* KCu2TcBr8 (P-1): r²SCAN+U+rVV10 atomic volume 28 Å^3/atom
* CaI2·6H2O (P321): r²SCAN+rVV10 shifted to the HSE06 gap n(E ⊥ c) at 589 nm 1.75, n_c(589 nm) 1.70
* YScPdCu (Amm2): DFT-r2SCAN principal component of the electric field gradient at the yttrium site 1.43 ×10²¹ V/m², EFG asymmetry (Y) 0.06, principal component of the electric field gradient at the scandium site 1.27 ×10²¹ V/m², EFG asymmetry (Sc) 0.58, magnitude of C_Q(Sc) 6.73 MHz, highest NQR transition frequency for Sc 1.39 MHz
* BaSr2CaSb2O (I4mm), electrons: r²SCAN + SOC thermoelectric power at room temperature and a carrier density of 1e+18 cm⁻³ -345 uV/K, thermoelectric power at room temperature and a carrier density of 1e+19 cm⁻³ -163 uV/K, thermoelectric power at room temperature and a carrier density of 1e+20 cm⁻³ -49 uV/K
* Mg2HfIn (P4/mmm): DFT-r2SCAN unscreened Drude ħω_p 4.35 eV, minimum principal-axis bare plasma energy ħω_p,min 4.29 eV, lowest plasmon energy 12.67 eV, α_s (opaque sample) 44 %, fraction of daylight transmitted by a 10-nm-thick film 22 %, bandwidth of hyperbolic dispersion 0.00 eV
* 1T-HfTe2 (P-3m1): vdW-DF-cx DOS within ~0.4 eV of E_F 0.293 states/eV per atom
* CsNaFe2Br8 (P-1): r²SCAN+U+rVV10 calculated minimum direct energy gap 2.20 eV
* Nb5V3Au4 (P1): SevenNet-l3i5 (machine-learned potential) (remark: doubtful: it relaxed to a cell whose proportions differ from the given one's by over 8%) polycrystalline shear wave velocity 1.766 km s⁻¹, θ_D from elastic constants 231.4 K
* MnGa4 (Im-3m): r²SCANh Debye temperature (Θ_D) 390 K [lab value: Debye temperature = 389 K (cubic PtHg4 type, calorimetric, relaxation calorimetry)]
* C11H10N2O (Cc): r²SCAN+rVV10 energy above hull (E_hull) 262 meV/atom, cohesive energy (E_coh) 5.05 eV atom⁻¹, D_calc 1.49 g cm⁻³
* SrPd2AsP3 (Imm2), -1.6% biaxial strain in the (010) plane: DFT-HSE06 atomic volume 20 Å^3/atom
* TiCoCuZn (F-43m): GAM (remark: doubtful) VRH shear modulus G 55.72 GPa, VRH Young's modulus 143.6 GPa, single-crystal elastic constant C11 143.6 GPa, single-crystal elastic constant C12 98.04 GPa, single-crystal elastic constant C44 99.86 GPa, Poisson's ratio from the Hill-averaged bulk and shear moduli 0.289
* Ti2MoAlN2 (Imm2), at 12 GPa: DFT-HSE06 DOS within ~0.2 eV of E_F 0.408 states/eV per atom
* NaCu2VS4 (P-42m), under uniaxial strain of +2.4% in the [110] direction: DFT (LDA) electron effective mass m* 2.51 mₑ
* Mn17S18 (R-3m): DFT-r2SCAN stiffness coefficient c11 118 GPa, stiffness coefficient c12 57.4 GPa, stiffness coefficient c13 40.4 GPa, stiffness coefficient c33 147 GPa, stiffness coefficient c44 17.0 GPa, stiffness coefficient c14 -6.8 GPa
* BaRhCu2 (R3m): DFT-r2SCAN principal component of the electric field gradient at the barium site -13.4 ×10²¹ V/m², EFG asymmetry (Ba) 0.00, magnitude of C_Q(Ba) 76.5 MHz, highest NQR transition frequency for Ba 38.3 MHz, principal component of the electric field gradient at the rhodium site 7.03 ×10²¹ V/m², EFG asymmetry (Rh) 0.00
* Ba2Sb (I4/mmm): r²SCAN+rVV10 principal component of the electric field gradient at the antimony site -2.74 ×10²¹ V/m², EFG asymmetry (Sb) 0.00, magnitude of C_Q(Sb) 36.0 MHz, highest NQR transition frequency for Sb 10.8 MHz
* YCrO3 (C2/c): DFT-HSE06 calculated VBM–CBM gap 4.2 eV
* Zr2CoP (Amm2): DFT-r2SCAN stiffness coefficient c44 90.7 GPa, stiffness coefficient c55 93.9 GPa, stiffness coefficient c66 123 GPa
* PbYb2AlF9 (P-1): DFT-r2SCAN DOS at the Fermi level (SOC included) 1.02 per eV per atom
* CoSc2SnO6 (R3): DFT-HSE06 max. abs. magnetic moment per Co atom (within atomic spheres) 2.62 μ_B
* PaSc3Ru3 (R3m): DFT-r2SCAN D(E_F) 0.41 per eV per atom
* BaIr2GaGe (I4mm): DFT-r2SCAN maximum ρλ over the transport axes 30.9 ×10⁻¹⁶ Ω m²
* La3MnGaS7 (P63), (10-10) surface, outermost layer a half-occupied layer of Mn, subsurface S: DFT-r2SCAN γ_surf 0.8 J m-2